Computed values

DFT (r2SCAN) run on orthorhombic Cu₂TlCsCl₄ (I222, orthorhombic), (010) face, 4.0 Å film finished: valence band maximum below the vacuum level = 5.54 eV
HSE06 + SOC run on cubic In₇GeIrO₈ (F4̄3m, cubic) finished: intrinsic thermopower at 900 K = -639 uV/K
optB88-vdW run on rock-salt gadolinium nitride finished: cell volume per atom = 15.4 Å3/atom; vs lab value: volume = 15.62 Å³/atom (diffraction)
r2SCAN+rVV10 run on orthorhombic USCl₃ (Imma, orthorhombic) finished: calculated E_gap = 1.18 eV
DFT (LDA) run on Zr2CrFe3 (R-3m) (remark: not the ground state; doubtful: it relaxed to a cell whose proportions differ from the given one's by over 8%) finished: magnetization M = 0.05 μB per atom
DFT (r2SCAN) run on tetragonal WAl₆Ba₄O₁₆ (I4̄m2, tetragonal) finished: magnetization M = 0.00 μB per atom
r2SCAN+rVV10 with dielectric-dependent hybrid r2SCAN band edges run on chalcopyrite MgGeP₂ (110)/cubic AlP (110) (remark: not checked against measurements) finished: valence-band offset (MgGeP₂ minus AlP) = 0.27 eV, conduction-band offset (MgGeP₂ minus AlP) = -0.01 eV
optPBE-vdW run on YNiSn (P-62m) (remark: doubtful: it includes the strain energy of another functional's geometry) finished: E_f = -0.68 eV/atom
r2SCAN+rVV10 run on rhombohedral In₆MgCl₈ (R3̄, rhombohedral) finished: convex hull distance ΔE_hull = 28 meV/atom, E_coh = 3.11 eV/atom, ρ_calc = 3.87 g/cm³
r2SCAN+rVV10 run on orthorhombic Nb₄CoTe₄ (Pbam, orthorhombic) finished: NN Co–Co separation = 2.41 angstrom, nearest-neighbour bond length d(Co–Nb) = 2.60 angstrom, nearest-neighbour bond length d(Nb–Te) = 2.82 angstrom
HSE06+D3(BJ) run on monoclinic AsP (P2/m, monoclinic), 2D sheet, 2 layers (remark: doubtful: this k-mesh is coarse for a metal) finished: valence band maximum below the vacuum level = 5.63 eV
r2SCAN+U run on trigonal YCrP₂O₈ (P3̄m1, trigonal) finished: electron eff. mass (ab plane) = 4.9 mₑ, conduction-band effective mass along c = 41 mₑ
DFT (r2SCAN) run on orthorhombic Sn₂CaO₃ (Pnma, orthorhombic), calcium 2p core state, reference: calcium, in space group 225 finished: binding energy relative to the valence band maximum = 344.99 eV, XPS binding energy shift = -1.21 eV, core-level shift in the initial-state approximation = -3.53 eV, screening correction to the initial-state core-level shift = 2.32 eV
hybrid DFT (HSE06) run on monoclinic NaAsS₂ (P2₁/c, monoclinic) finished: calculated E_gap = 2.02 eV; vs lab value: band gap = 2.23 eV
r2SCAN+rVV10 run on tetragonal La₂SrSb₂ (P4/mbm, tetragonal) finished: ρ_calc = 6.01 g/cm³
r2SCAN+U and HSE06 run on melilite-type CoBa₂Si₂O₇ finished: largest thickness-shear coupling k² = 0.1 %, highest e_31,f under substrate clamping = 0.09 C m⁻², largest energy harvesting figure of merit e_31,f²/ε = 0.1 GPa
r2SCAN+rVV10 and r2SCAN run on wurtzite indium phosphide finished: electron–LO-phonon coupling constant α_e = 0.128, binding energy of the electron polaron = 5.4 meV, m*_pol (electron) = 0.086 mₑ, hole Fröhlich parameter α_h = 0.316, E_bind of the hole polaron = 13 meV, polaron effective mass m_p* (holes) = 0.66 mₑ
DFT (r2SCAN) run on tetragonal AlGaLi₂Se₄ (I4̄, tetragonal) finished: highest lattice vibrational frequency = 401 1/cm, highest zone-centre LO frequency = 401 1/cm, first moment of the normalized phonon density of states = 212 1/cm, Debye temperature Θ_D based on the mean phonon frequency ⟨ω⟩ = 407 K, largest phonon band gap = 54 1/cm, vibrational zero-point energy = 39.4 meV/atom
DFT (r2SCAN) run on nickel-platinum-boron-phosphorus amorphous alloy (44 at.% Ni, 31 at.% Pt, 18 at.% B and 7 at.% P) (remark: a learned potential made the glass) finished: density d = 12.8 g/cm³
DFT (r2SCAN) run on Ti4Co3 (R-3), (4-3-11) surface finished: surface energy γ = 2.29 J/m2
r2SCAN+U run on triclinic Ni₇Ba₂F₁₈ (P1̄, triclinic) finished: rms displacement of F along the a axis at 298 K = 0.098 angstrom, b-axis RMS displacement of F at 298 K = 0.100 angstrom, rms displacement of F along c at 298 K = 0.098 angstrom
DFT (r2SCAN) run on C (Fd-3m), Ga migration by the vacancy mechanism, diamond-cubic, on C's site, paired with a vacancy of C, charge -2, unpaired electrons: 1 (remark: r2SCAN's barrier changed by -0.39 eV from the smaller supercell to the larger, so it may not be converged in the cell's size) finished: barrier to long-range migration in three dimensions = 8.17 eV, energy of the highest-lying transition state in which the impurity atom moves = 8.17 eV
DFT (r2SCAN) run on Na6HF5 (C2/m) finished: E_f = -2.50 eV/atom
r2SCAN+rVV10 run on orthorhombic AlNaFr₂As₂ (Ibam, orthorhombic) finished: principal component of the electric field gradient at the aluminum site = 0.131 ×10²¹ V/m², EFG asymmetry (Al) = 0.30, magnitude of C_Q(Al) = 0.465 MHz, highest zero-field quadrupole resonance frequency of the Al nuclei = 0.137 MHz, principal component of the electric field gradient at the arsenic site = -6.68 ×10²¹ V/m², EFG asymmetry (As) = 0.26